Simulation summary

## chalcopyrite cadmium germanium arsenide
DFT (PBE) results
longitudinal wave velocity v_l: 4.09 km s⁻¹
v_T: 2.26 km s⁻¹
θ_D: 250 K
expt.: longitudinal speed of sound = 3.78 km/s, Debye temperature = 241 K (calorimetric, specific heat)

## a-B2O3-SiO2-CaO (molar ratio 28.2:50:21.8)
r²SCAN+rVV10 results
remark: a learned potential made the glass
longitudinal wave velocity: 5.21 km s⁻¹
transverse sound velocity v_t: 2.93 km s⁻¹

## spinel mercury chromium selenide
revPBE results
longitudinal wave velocity v_l: 3.80 km s⁻¹
v_T: 1.95 km s⁻¹
θ_D: 225 K
expt.: Debye temperature = 540 K (spinel, high temperature range)

## a-Si0.62B0.31Al0.07O0.53N0.86
r²SCAN+rVV10 results
remark: a learned potential made the glass
longitudinal wave velocity: 8.30 km s⁻¹
transverse sound velocity v_t: 4.77 km s⁻¹

## a-Al0.6Si0.32B0.08O0.66N0.66
r²SCAN+rVV10 results
remark: a learned potential made the glass
longitudinal wave velocity: 8.73 km s⁻¹
transverse sound velocity v_t: 4.95 km s⁻¹

## β-pyrochlore Os2CsO6
revTPSS results
longitudinal wave velocity v_l: 5.76 km s⁻¹
v_T: 3.35 km s⁻¹
θ_D: 450 K
expt.: Debye temperature = 232 K (β-pyrochlore)

## lanthanum cobalt germanide (LaCoGe3) (I4mm)
RPBE results
longitudinal wave velocity v_l: 4.68 km s⁻¹
v_T: 2.68 km s⁻¹
θ_D: 329 K

## ErAG garnet
SCAN results
longitudinal wave velocity v_l: 7.36 km s⁻¹
v_T: 4.22 km s⁻¹
θ_D: 637 K
expt.: Debye temperature = 630 K